compound, space group, system, method, mean atomic volume [Å^3/atom], experiment
CdRbGeAs2, No. 2, -, r2SCAN+rVV10, 27.3, "volume = 27.30 Å³/atom (173 K, diffraction)"
RbNaRuO4, P21/m, -, r2SCAN, 18.3, -
Lu4Li3Na3O9, No. 160, -, HSE06, 12.5, -
Zn2AcKH8, No. 147, -, r2SCAN, 15.0, -
Sn3Ge5Se8, No. 1, -, r2SCAN+rVV10, 25.1, -
AlZn5La2, No. 63, -, r2SCAN, 21.0, -
Ru3Ge4As3, Im-3m, -, r2SCAN, 16.3, -
Cu2Ni3W, No. 11, -, r2SCAN, 11.5, -
NbPbSrNaO6, No. 216, -, PBEsol, 13.7, -
NiCoIr2, No. 12, -, MACE-MPA-0 (machine-learned potential), 13.0, -
SnCuP2, No. 122, -, LDA, 20.2, -
TaSe, No. 139, -, r2SCAN+rVV10, 21.2, -
Ti2ZrSrO7, No. 5, -, revTPSS, 14.9, -
Zr3N, P6322, -, LDA, 17.4, -
NbTiMgTlNaTe5, No. 6, -, r2SCAN, 27.6, -
Be2Mo2Ta, No. 127, -, r2SCAN, 12.9, -
GaAlCoIr2FeMn2, No. 115, 2/2 superlattice, r2SCAN, 13.2, -
V2AlC MAX phase, P63/mmc, -, r2SCAN, 11.8, -
InTl2Rb3O6, No. 12, -, r2SCAN, 16.4, -
IrCo4Sc5, No. 123, -, r2SCAN, 15.7, -
Ti3Co2Ni, P-3m1, -, r2SCAN, 13.4, -
MoWSe4, No. 164, -, r2SCAN+rVV10, 20.7, -
C12H25NO5, No. 1, -, r2SCAN+rVV10, 7.9, "volume = 8.26 Å³/atom (120 K, diffraction)"
TaO, P4/nmm, +2.4% uniaxial strain along [001], optPBE-vdW, 11.9, unstrained TaO (Fm-3m): volume = 10.50 Å³/atom (diffraction)
Hg5ZnBe2S8, No. 5, -, MACE-MPA-0 (machine-learned potential), 22.1, -
Zn4BeSe2Te3, No. 8, -, SevenNet-l3i5 (machine-learned potential), 25.8, -
Al4CoU, No. 189, -, r2SCAN, 16.5, "volume = 16.61 Å³/atom (293 K, diffraction)"
Al3GaN4, No. 166, uniaxial strain ε = +0.75% along [1-100], r2SCAN, 8.6, -
Pd4ZrHf3Ge4, No. 6, +0.5% (001) biaxial strain, PBEsol, 16.6, -
FeNaH3, No. 221, -, r2SCAN, 7.6, -
Hf3SrBaS8, No. 8, -, r2SCAN+D3(BJ), 26.0, -
Bi2Pt, No. 12, -, TM, 25.2, Bi2Pt (Pa-3): volume = 25.08 Å³/atom (diffraction)